DFT results

* YRhAl4 (Cmcm): DFT (r2SCAN) bare conduction-electron plasma energy Ep 4.46 eV, lowest unscreened intraband plasma energy over electric-field directions 2.68 eV, lowest plasmon energy 15.91 eV, −ε′/ε″ (633 nm) 0.18, opaque-surface solar absorptance α_sol 39 %, T_vis of a 10 nm film 22 %
* Fe(SO4)F (C2/c): r2SCAN+U highest spin moment in any atom-centred sphere 4.04 Bohr magnetons, total energy of the lowest non-AM ordering minus that of the lowest AM ordering -1.9 meV per magnetic atom; vs experimental value: ordered moment = 4.32 μB (for Fe, at 2 K, by neutron diffraction)
* InF3 (01-12) (R-3c) with a V3B2 (100) (P4/mbm) overlayer: r2SCAN+rVV10 minimum atom–atom distance between film and substrate 1.95 Å, dipole potential step across the interface -0.00157 eV
* BaIn2Te4 (Cccm), T = 300 K: r2SCAN+rVV10 a-axis lattice thermal conductivity 2.0 W/(m·K), LTC along the b-axis 1.2 W/(m·K), LTC along the c-axis 1.2 W/(m·K)
* Fe2Co5Al (041) (Pbam): DFT (r2SCAN) specific surface energy 2.25 J m-2
* Ca3Mg5Si8O24 (P1): DFT (r2SCAN) number of electrons in occupied 3p states per Si atom 0.9, silicon 3p band centre (filled states only, valence band top at zero) -4.29 eV, number of electrons in occupied 2p states per O atom 5.3, oxygen 2p band centre (filled states only, valence band top at zero) -2.48 eV
* La4CuAg3 (P4/mmm): DFT (r2SCAN) bulk elastic modulus 54 GPa
* SmCu2O4 (C2/c): hybrid DFT (HSE06) (remark: 4f moments left out) size of the largest magnetic moment inside any copper atomic sphere 0.70 Bohr magnetons
* ZnO (11−20) covered by Ni (001): r2SCAN+rVV10 equilibrium interfacial distance d0 1.77 Å
* amorphous ZrO2-TiO2-Bi2O3 (38.7 mol% TiO2 and 7.5 mol% Bi2O3, balance ZrO2): r2SCAN+rVV10 (remark: a learned potential made the glass) ion-clamped dielectric constant 5.10, static relative permittivity 28.9
* K3Gd(BH4)6 (P21/c): DFT (r2SCAN) rms displacement of K along the a axis at 298 K 0.201 Å, r.m.s. amplitude of vibration of potassium parallel to the b axis at 298 K 0.198 Å, rms thermal displacement of K atoms parallel to c at 298 K 0.205 Å, rms displacement of Gd along the a axis at 298 K 0.139 Å, r.m.s. amplitude of vibration of gadolinium parallel to the b axis at 298 K 0.133 Å, rms thermal displacement of Gd atoms parallel to c at 298 K 0.140 Å
* CaMnO(BO3) (Pnma): r2SCAN+U mean atomic volume 10.9 Å³ per atom
* V3ZnC (Cmcm): DFT (r2SCAN) shear modulus G 92.2 GPa, elastic modulus (E) 236 GPa, Poisson's ratio (μ) 0.28, calculated density 6.41 g/cm3, hydrostatic bulk modulus 180 GPa, universal anisotropy 0.36
* Sr2H3B5O11 (C2): DFT (r2SCAN) mean atomic volume 9.9 Å³ per atom; vs experimental value: volume = 9.86 Å³/atom (296 K, diffraction)
* MnPt3 (P63/mmc): DFT (r2SCAN) density of states at the Fermi energy including spin-orbit interaction 0.84 per eV per atom, cohesive energy including spin-orbit coupling 5.09 eV/atom
* PrCuIn (P-62m): DFT (r2SCAN) % change in a per 1% change in cell volume 0.38, percentage change in lattice constant c for a volume change of 1% 0.25
* PaFe2B6 (Immm): DFT (r2SCAN) magnitude of the spin contribution to the iron magnetic moment in the presence of SOC 1.50 Bohr magnetons, total ms (with SOC) 2.93 μB per formula unit
* Sc2SnTe4 (C2/m), electrons: r2SCAN with spin–orbit coupling (remark: The undoped crystal's own electrons and holes change the coefficient by 10 μV/K or more up to 10¹⁹ per cm³ at 300 K, up to 10²⁰ at 600 K and up to 10²⁰ at 900 K, and the second set's often at heavier doping and lower temperature too. Those values hang on the gap, and on giving electrons and holes the same relaxation time. r2SCAN usually makes a gap too narrow. HSE06 gives these bands a gap of 0.27 eV) (S²σ/τ)_max at T = 300 K subject to abs(S) ≥ 100 μV/K 13 ×10¹⁰ W/(m K² s)
* SnGeSi4 (P3m1), uniaxially strained by -1.6% along [0001]: DFT (r2SCAN) mean atomic volume 22.5 Å³ per atom
* LiLuF4 (I41/a), at 600 K: DFT (r2SCAN) frequency below which phonons contribute 50% of κL in 100 nm grains 54 cm⁻¹, frequency below which phonons contribute 90% of κL in 100 nm grains 309 cm⁻¹
* Sc7CBr12 (4-3-11) (R3), terminated by Br (out of ScBr), with Br, ScBr (out of Sc2Br), Br, Sc (out of ScBr), Sc (out of Sc2Br), Br, Br, ScBr, C, Br, Sc (out of ScBr) and Br beneath, from the bulk band edges: r2SCAN+rVV10 E_vac − E_CBM 3.65 eV
* TiHg2Cu3 (P-3m1): hybrid DFT (HSE06) density of states N(E) averaged over approximately EF ± 0.2 eV 0.326 states/eV per atom
* Sn0.875Mn0.125S (Pnma), random alloy: r2SCAN+rVV10 (remark: The cell didn't keep the structure that is given, since its atoms moved up to 1.0 Å from their sites and its layers have bonded to each other (one Mn-S contact between them has closed from 3.42 to 2.52 Å), so its values are those of a distorted form) ΔH_mix 52.3 meV/atom, interaction parameter Ω 0.957 eV per shared site, calculated density 4.95 g/cm3
* Ga2GeTe (I-42d): Boltzmann equation in r2SCAN ratio of coherence conductivity κc to total lattice thermal conductivity κL at 300 K (BTE with the r2SCAN functional) 1.53 %, κL anisotropy (max/min) at 300 K from the r²SCAN phonon BTE 1.10, lowest principal lattice thermal conductivity at 300 K from the phonon Boltzmann equation with r2SCAN force constants 9.20 W/(m·K), mean relative phonon linewidth at 300 K (BTE, r2SCAN) 0.93 %, average lattice thermal conductivity at 300 K from the Boltzmann transport equation with r2SCAN 9.81 W/(m·K)
* V4Rh5In (P4/mmm): DFT (r2SCAN) number of electrons in occupied 3d states per V atom 3.7, DOS-weighted average of E − EF over occupied V 3d states -2.26 eV, number of electrons in occupied 4d states per Rh atom 8.3, DOS-weighted average of E − EF over occupied Rh 4d states -3.20 eV, number of electrons in occupied 5s states per In atom 1.0, DOS-weighted average of E − EF over occupied In 5s states -6.93 eV
* Ba7PdBi2O2 (I4/mmm): r2SCAN+rVV10 DOS at EF 0.41 per eV per atom
* ScZr2Ir4Zn (R-3m): DFT (r2SCAN) absorption cross section per unit volume of a small sphere in water from 400 to 700 nm 13 μm²/μm³, absorption cross section per unit volume of a small sphere in water from 700 to 1350 nm 5.9 μm²/μm³
* Mo2IrSi3 (P4/mmm), +1% biaxial strain parallel to (110): vdW-DF-cx density of states N(E) averaged over approximately EF ± 0.2 eV 0.650 states/eV per atom, strain energy per atom 2.798 meV/atom, mean in-plane stress (negative in compression) 3.149 GPa
* amorphous Si0.66Ca0.34OxNy (N/(N+O) = 0.19): r2SCAN+rVV10 (remark: a learned potential made the glass) 300 K min. thermal conductivity (Cahill-Pohl) 1.1 W/(m·K), Cahill-Pohl lower limit to the thermal conductivity at high T 1.3 W/(m·K), longitudinal wave velocity 6.41 km s⁻¹, transverse acoustic velocity 3.54 km s⁻¹
* MgMoN2 (P63/mmc): DFT (r2SCAN) rate of change of band-gap energy with temperature at 300 K -0.14 meV/K, zero-point renormalisation (ZPR) of Eg -93 meV, band gap renormalization at 300 K -113 meV, change in band gap from 0 to 300 K -20 meV, ⟨ε∞⟩ 11.20
* K4NaNp3O12 (Im-3m): DFT (r2SCAN) ratio of bulk to shear moduli (K/G) 1.93, longitudinal sound velocity 4.92 km s⁻¹, shear wave velocity 2.72 km s⁻¹, Debye-averaged speed of sound 3.03 km s⁻¹, T_Debye 361 K, minimum lattice contribution to the thermal conductivity 0.92 W/(m·K)
* C7H7NO3S (P-1): HSE06+D3(BJ) computed band-gap energy 2.95 eV